Calculated properties

We ran HSE06 on Li2BeGeSe4 [#82] (at the lattice parameters of Li2BeSiSe4) and found that its computed VBM–CBM gap is 2.81 eV. When Ca2AgAu3Al4 [#115] is calculated with r2SCAN, the ε1 at 633 nm is -12 and the imaginary permittivity ε″ at 633 nm is 12. We ran r²SCAN+rVV10 on Na3Tl2NbSe6 [#12] and found that its average volume of sodium atoms by Bader partitioning is 9.7 Å³, its average volume of thallium atoms by Bader partitioning is 23.5 Å³, its average volume of niobium atoms by Bader partitioning is 13.7 Å³ and its average volume of selenium atoms by Bader partitioning is 34.0 Å³. We ran HSEsol on Fe3As(111) surface [#221] (6.2 Å thick film) (remark: doubtful) and found that its work function Φ is 4.48 eV. We ran r2SCAN on SrSnP [P4/nmm] and found that its plasma frequency ωp is 4.1 eV, its vF,rms is 0.80 ×10⁶ m/s, its ħω_ln is 8.7 meV, its root-mean-square phonon energy ħω_2 weighted by electron–phonon coupling is 12 meV, its product λ⟨ω²⟩ of electron-phonon coupling strength and mean-square phonon energy is 85 meV² and its phonon energy ħω where cumulative λ(ω) reaches λ/2 is 7.9 meV. We ran r²SCAN with HSE06 band edges on Cl_O in La4Zr3O12 [#1] (1a site at (0.66, 0.49, 0.18)) and found that its 300 K emission peak width (FWHM) for capture of a VBM hole by the 0 charge state is 0.65 eV. We ran mTASK on O [#136] and found that its magnetization M is 1.00 μB/atom. When Ag2In2TeS3 [#5] (wavelength: 940, thickness: 600, diameter: 5, bias: 1.2, gap: G0W0, bands: hse06) is calculated with AMSET (on HSE06's bands), the photodiode electron mobility μn is 384.3 cm²/(V s) and the hole mobility in the photodiode is 34.8 cm²/(V s). We ran r2SCAN on CaY2Rh9 [#166] and found that its Y 4d orbital occupancy per atom is 2.0, its occupied Y 4d band centre relative to EF is -2.32 eV, its Rh 4d orbital occupancy per atom is 8.3 and its occupied Rh 4d band centre relative to EF is -2.54 eV. We ran r²SCAN+rVV10 on CsTl3U2Te6 [C2/m] and found that its average volume of cesium atoms by Bader partitioning is 38.1 Å³, its average volume of thallium atoms by Bader partitioning is 34.6 Å³, its average volume of uranium atoms by Bader partitioning is 23.7 Å³ and its average volume of tellurium atoms by Bader partitioning is 44.6 Å³. We ran PET-OMat-S (machine-learned potential) on CdZnHg2STe3 [Amm2] and found that its incompressibility is 38 GPa. In the lab, Ho2AlSi2 (Immm) shows a volume of 19.78 Å³/atom (diffraction). We ran r2SCAN on Ho2AlSi2 [#71] and found that its volume per atom is 19.9 Å³ per atom. We ran r2SCAN on Y2TaNbSi2 [P-4m2] and found that its shear elastic modulus is 59.2 GPa, its Young's modulus is 151 GPa, its Poisson coefficient is 0.27, its mass density is 6.76 g/cm^3, its incompressibility K is 109 GPa and its universal elastic anisotropy index is 2.3. When free holes in ZnIn2SnAs4 [#121] is calculated with r²SCAN + spin-orbit coupling (remark: The undoped crystal's own electrons and holes change the coefficient by 10 μV/K or more up to 10¹⁸ per cm³ at 300 K, up to 10¹⁹ at 600 K and up to 10¹⁹ at 900 K, and the second set's often at heavier doping and lower temperature too. Those values, of which some even have their sign reversed, hang on the gap, and on giving electrons and holes the same relaxation time. r2SCAN usually makes a gap too narrow. HSE06 gives these bands a gap of 0.49 eV), the absolute Seebeck coefficient S(T = 600 K) at doping level N = 1e+18 cm⁻³ is -43 uV/K, the absolute Seebeck coefficient S(T = 600 K) at doping level N = 1e+19 cm⁻³ is 302 uV/K, the absolute Seebeck coefficient S(T = 600 K) at doping level N = 1e+20 cm⁻³ is 186 uV/K and the absolute Seebeck coefficient S(T = 600 K) at doping level N = 1e+21 cm⁻³ is 76 uV/K. When Pnma NiSi(011) on Pnma Ni3B(010), fit 3 is calculated with r²SCAN+rVV10, the interfacial work of separation is 4.40 J/m^2, the closest atomic contact across the interface is 2.12 Å and the work function difference (NiSi minus Ni3B) is -0.135 eV. When trigonal Se (at 300 kelvin) is calculated with r²SCAN+rVV10, the third- to second-order force ratio F3/F2 in percent at classical thermal displacements is 20, the percentage share of four-phonon interactions in the scattering of heat-conducting phonons is 10 and the percentage of lattice thermal conductivity from wave-like tunnelling is 2. We ran r2SCAN on non-crystalline Si0.46Ge0.29Al0.13B0.12Ox (remark: a learned potential made the glass) and found that its εs is 4.917. When C_Si–V_Si in β-Si3N4 is calculated with r2SCAN (remark: some electrons of C_Si–v_Si(-6) may be the host's own; C_Si–v_Si(-6) may not be converged; C_Si–v_Si can rearrange into a lower defect; v_Si(-4) may not be converged; v_Si can rearrange into a lower defect), the E_bind for C_Si′′ + V_Si′′′′ -> (C_Si–V_Si)′′′′′′ (positive means attraction) is -1.17 eV. We ran r2SCAN on Sc3Sb2Se(103) surface [#71] and found that its surface energy γ is 0.52 J/m^2. When MnGe2F6 [#15] is calculated with r²SCAN+U+rVV10, the energy above the hull (EAH) is 113 meV per atom and the mass density is 3.71 g/cm^3. We ran r2SCAN on TmMnGe [#62] and found that its elastic stiffness constant C44 is 77.6 GPa, its elastic stiffness constant C55 is 46.6 GPa and its elastic stiffness constant C66 is 84.0 GPa. We ran r2SCAN on Na2CN2 [#12] and found that its ΔEf is -0.58 eV atom⁻¹. We ran an estimate of Ce³⁺'s light (r²SCAN+U ΔSCF and a learned potential's force constants, scaled to measurement) on La2MgO2Se2 [#72] and found that its estimated Ce³⁺ 5d→4f emission energy is 2.45 eV. We ran r2SCAN on Ce2ThO6 [#139] and found that its m*_DOS (electrons) is 25 m0, its NC (300 K) is 3.2e+21 cm^-3, its ΔE to next CB is 0.00 eV, its effective hole mass is 1.8 m0, its m*_DOS,h is 7.8 m0 and its effective density of states at the valence band edge at 300 K is 5.5e+20 cm^-3. We ran r2SCAN on Fe2RhPd2Pt [Pmc21] and found that its plasma frequency ωp is 4.15 eV, its r.m.s. Fermi speed is 4.44 ×10⁵ m/s, its resistivity–mean free path product (ρλ) is 17.7 ×10⁻¹⁶ Ω m², its lowest free-carrier plasma energy is 3.88 eV, its ωp,max is 4.32 eV and its product of resistivity and electron mean free path along the most favourable axis is 16.2 ×10⁻¹⁶ Ω m². We ran LDA on CeS [Fm-3m] and found that its magnetization M is 0.00 μB/atom. We ran r2SCAN on Zr2P [#62] and found that its L* value is 76, its colour parameter a* is 2, its color parameter b* is 4 and its C* (CIELAB color) is 5. When Ta2Nb4CN5 [#12] is calculated with r2SCAN, the ΔEf is -1.20 eV atom⁻¹. We ran HSE06 on TaTiSiC3 [#156] and found that its electronic density of states near the Fermi level (within about 0.2 eV) is 0.439 states/eV per atom. We ran PBEsol on ZnMoN2 [#156] and found that its electronic density of states near the Fermi level (within about 0.4 eV) is 0.485 states/eV per atom and its ΔE vs. P63/mmc order is 429.3 meV per atom. When Cd2Si2PSb3 [C2] is calculated with WC, the ΔEf is 0.04 eV atom⁻¹. We ran r²SCAN+rVV10 on Tl3SmAc2Se6 [#12] (remark: 4f levels left out) and found that its energy above the hull (EAH) is 26 meV per atom, its mass density is 7.23 g/cm^3 and its formation energy per atom including spin-orbit coupling is -1.578 eV atom⁻¹.